First-principles data

r2SCAN gives scandium monoselenide/AlGaN2(0001) an interfacial energy γ of -0.38 J/m².
r2SCAN predicts that tetragonal Ba2VO4 (I4/mmm, No. 139) has a ⟨μ_spin(V)⟩ including induced moments of 0.90 Bohr magnetons.
r²SCAN+D3 predicts that PdPb2 (I4/mcm) has a volume of 23.1 Å^3/atom. When PdPb2 (I4/mcm) is measured, the volume is 22.95 Å³/atom (diffraction).
mBJ predicts that orthorhombic CrAs2 (Pnn2, No. 34) (at 10 GPa) has a total magnetic moment per atom of 0.00 μB per atom.
r2SCAN gives orthorhombic LaPtGa2Al (Imm2, No. 44) an unscreened Drude plasma frequency ħω_p of 4.60 eV, a lowest unscreened intraband plasma energy over electric-field directions of 4.03 eV, a lowest plasmon excitation energy of 13.70 eV, a −ε_1/ε_2 at 633 nm of 0.32, an opaque-surface solar absorptance α_sol of 40 % and a light transmittance τ_v of a 10 nm layer of 27 %.
r2SCAN predicts that CaLa4Co2 (P-1) has a ρλ figure of merit along the worst transport axis of 62.9 ×10⁻¹⁶ Ω m².
r²SCAN+U gives triclinic SrCr2(P2O7)2 (P-1, No. 2) a ratio of bulk to shear moduli (K/G) of 1.61, a compressional wave velocity of 6.56 km/s, a S-wave velocity V_S of 3.83 km/s, a v_m of 4.24 km/s, a T_Debye of 553 K and a theoretical minimum κ_L of 1.5 W m-1 K-1.
r²SCAN+rVV10 predicts that trigonal ordered CrSe0.5S1.5 (P3m1, No. 156) (at T = 600 K) has a median velocity of phonons carrying heat along the best-conducting direction of 2.9 km/s and a median relaxation time τ of the heat carriers in the direction of maximum thermal conductivity of 9.1 ps.